First-principles data

K3Tm(PO4)2 in P21/m, #11 was studied in r2SCAN, where its Cv (T = 50 K) equals 55 J/(mol K), its Cv (T = 100 K) equals 132 J/(mol K), its Cv (T = 200 K) equals 209 J/(mol K), its Cv (T = 298 K) equals 252 J/(mol K), its Cv (T = 600 K) equals 311 J/(mol K) and its Cv (T = 1000 K) equals 333 J/(mol K).
Within r2SCAN, LaZn2As2 in P-3m1 is found to have an energy above the ground-state hull of 71 meV/atom, a cohesive energy of 3.33 eV atom⁻¹, a density of states at the Fermi energy of 0.34 per eV per atom, a band-structure Sommerfeld coefficient γ_band of 3.95 mJ/(mol K²) and a ρ_calc of 6.33 g/cc.
lanthanum nickel zinc antimonide (La2Ni3ZnSb4) in P-4m2, #115 (-1% uniaxial strain along [110]) was studied in PBEsol+DMFT, where its Sommerfeld coefficient γ equals 10.70 mJ/(mol K²).
the Pd-Pt compound PdPt2 in I4/mmm, #139 was studied in r2SCAN, where its energy above the ground-state hull equals 14 meV/atom, its cohesive energy equals 5.17 eV atom⁻¹, its density of states at the Fermi energy equals 1.55 per eV per atom, its band-structure Sommerfeld coefficient γ_band equals 10.98 mJ/(mol K²), its ρ_calc equals 18.13 g/cc and its formation energy E_f calculated with spin–orbit coupling (SOC) equals -0.028 eV atom⁻¹.
Within r2SCAN, the Y-Ni-Pt-Al compound Y2NiPtAl4 in Amm2, #38 is found to have an energy above the ground-state hull of 10 meV/atom, a cohesive energy of 4.99 eV atom⁻¹, a density of states at the Fermi energy of 0.35 per eV per atom, a band-structure Sommerfeld coefficient γ_band of 6.64 mJ/(mol K²), a ρ_calc of 6.07 g/cc and a formation energy E_f calculated with spin–orbit coupling (SOC) of -0.868 eV atom⁻¹.
Within r2SCAN, titanium gallium boride (Ti3GaB4) in Pmmm, #47 is found to have an energy above the ground-state hull of 67 meV/atom, a cohesive energy of 6.11 eV atom⁻¹, a density of states at the Fermi energy of 0.29 per eV per atom, a band-structure Sommerfeld coefficient γ_band of 5.44 mJ/(mol K²) and a ρ_calc of 5.24 g/cc.
Within r2SCAN, terbium ruthenium germanide (TbRuGe) in Pnma, #62 is found to have an energy above the ground-state hull of 51 meV/atom, a density of states at the Fermi energy of 0.73 per eV per atom, a band-structure Sommerfeld coefficient γ_band of 5.16 mJ/(mol K²) and a ρ_calc of 9.86 g/cc.
Within r²SCAN+rVV10, amorphous 66.7SiO2-19Al2O3-14.3ZrO2 (mol%) (remark: a learned potential made the glass) is found to have a phonon entropy at 300 K of 1.78 k_B per atom and a zero-point energy of 96.0 meV/atom.
WCo3 in I4/mmm was studied in PBEsol+DMFT, where its Sommerfeld coefficient γ equals 24.656 mJ/(mol K²).
barium scandium aluminum selenide (Ba2ScAlSe5) in Cmc21, #36 was studied in r²SCAN+rVV10, where its vibrational entropy at 50 K equals 47.7 J/(mol K), its vibrational entropy at 100 K equals 132.3 J/(mol K), its vibrational entropy at 200 K equals 258.3 J/(mol K), its vibrational entropy at 298 K equals 340.2 J/(mol K), its vibrational entropy at 600 K equals 493.2 J/(mol K) and its vibrational entropy at 1000 K equals 606.6 J/(mol K).
Within r2SCAN, scandium zirconium vanadium antimonide (ScZrV2Sb2) in I4mm, #107 is found to have an energy above the ground-state hull of 32 meV/atom, a cohesive energy of 4.66 eV atom⁻¹, a density of states at the Fermi energy of 0.42 per eV per atom, a band-structure Sommerfeld coefficient γ_band of 6.00 mJ/(mol K²), a ρ_calc of 6.66 g/cc and a formation energy E_f calculated with spin–orbit coupling (SOC) of -0.631 eV atom⁻¹.
Bi3Se4 in R-3m was studied in r²SCAN+rVV10, harmonic, where its maximum phonon frequency (r2SCAN) equals 159 cm^-1, its vibrational entropy S_vib at 298 K (r2SCAN) equals 338.1 J/(mol K) and its ω of the most imaginary phonon mode (vdW-corrected r2SCAN, negative, 0 if absent) equals 0 cm^-1. In experiments on it, the standard entropy is 349.5 J/(mol K) (powder, 298 K, EMF of concentration cells).